Simulation summary

tetragonal ThTcSi (P4/nmm); GGA-PBEsol; magnetization M: 0.00 Bohr magnetons per atom
orthorhombic AgBaLuSe3 (Cmcm); r2SCAN+rVV10; magnetization M: 0.00 Bohr magnetons per atom
cubic K2CuSbCl6 (Fm-3m); r2SCAN+rVV10; magnetization M: 0.00 Bohr magnetons per atom
monoclinic Cd5Zr2S4Cl10 (P2); r2SCAN+rVV10; magnetization M: 0.00 Bohr magnetons per atom
NiFeF6 (P-1); r2SCAN+U (remark: the magnetic order is undecided); magnetization M: 0.12 Bohr magnetons per atom
monoclinic NaZrO(PO4) (C2/c); r²SCAN; magnetization M: 0.00 Bohr magnetons per atom
monoclinic Na3LuF6 (Pm); r2SCAN+rVV10; magnetization M: 0.00 Bohr magnetons per atom
orthorhombic EuWB4 (Cmmm); r²SCAN; magnetization M: 1.01 Bohr magnetons per atom
rhombohedral NaSc(CO3)2 (R-3); HSE; magnetization M: 0.00 Bohr magnetons per atom
tetragonal VBeAl2 (I4/mmm); r²SCAN; magnetization M: 0.24 Bohr magnetons per atom
tetragonal PtThO (P4/nmm); HSE; magnetization M: 0.00 Bohr magnetons per atom
CdSnO3 (R3c); r²SCAN; magnetization M: 0.00 Bohr magnetons per atom
orthorhombic Na5LiAs2 (Pmma); GGA-PBE; magnetization M: 0.00 Bohr magnetons per atom
trigonal Ti2Mo2CN3 (P3m1); GGA-PBE (remark: doubtful); magnetization M: 0.14 Bohr magnetons per atom
monoclinic NaMnFeF7 (Cc); r2SCAN+U (remark: the magnetic order is undecided); magnetization M: 0.10 Bohr magnetons per atom
orthorhombic SrPdCd2 (Cmcm); r²SCAN; magnetization M: 0.00 Bohr magnetons per atom
cubic Cs2BaCaCl6 (Fm-3m); HSE; magnetization M: 0.00 Bohr magnetons per atom
orthorhombic Cs2Rb7Br9 (Amm2); r²SCAN; magnetization M: 0.00 Bohr magnetons per atom
hexagonal ZrCl3 (P-62m); r2SCAN+D4; magnetization M: 0.00 Bohr magnetons per atom
monoclinic AlHfF7 (P2_1); r²SCAN; magnetization M: 0.00 Bohr magnetons per atom
monoclinic Ge2SeS (Pm); r2SCAN+D4; magnetization M: 0.00 Bohr magnetons per atom
hexagonal WRe2OsN (P6_3mc); r²SCAN; magnetization M: 0.00 Bohr magnetons per atom
MgIn3 (R-3m); GGA-PBE; magnetization M: 0.00 Bohr magnetons per atom
tetragonal BiUTe (P4/nmm); r²SCAN (remark: the magnetic order is undecided); magnetization M: 0.97 Bohr magnetons per atom; vs measured: saturation moment per atom = 0.7333 μB (single crystal, along c, 2 K, VSM magnetisation against field)
orthorhombic IrIn4 (Cmmm); r²SCAN; magnetization M: 0.00 Bohr magnetons per atom
tetragonal Ti3Os2Cu4 (I4/mmm); GGA-PBE; magnetization M: 0.00 Bohr magnetons per atom
monoclinic FeTiGeO5 (Cc); r2SCAN+U; magnetization M: 0.00 Bohr magnetons per atom
monoclinic LiTiO2 (C2); r²SCAN; magnetization M: 0.00 Bohr magnetons per atom
hexagonal Nb3Fe3Be2B (P-62m); r²SCAN; magnetization M: 0.00 Bohr magnetons per atom
orthorhombic AgTiF6 (Pmc2_1); r2SCAN+U; magnetization M: 0.00 Bohr magnetons per atom
chalcopyrite TlAgSe2 (I-42d); PBE0; magnetization M: 0.00 Bohr magnetons per atom
hexagonal Zr5AlSb3 (P6_3/mcm); r²SCAN; magnetization M: 0.00 Bohr magnetons per atom